When tetragonal Y₂Ge₂O₇ is calculated with a learned potential, harmonic, at constant volume, without any electrons' part, on a structure that the potential relaxed and DFT didn't, the harmonic heat capacity at 298 K by a learned potential is 201 J/(mol K). We ran a learned potential, harmonic, at constant volume, without any electrons' part, on a structure that the potential relaxed and DFT didn't on orthorhombic GaLiSe₂ and found that its harmonic heat capacity at 298 K by a learned potential is 90.4 J/(mol K). Experimentally, GaLiSe2 (Pna21) has a heat capacity of 96.2 J/(mol K) (295 K, calorimetry).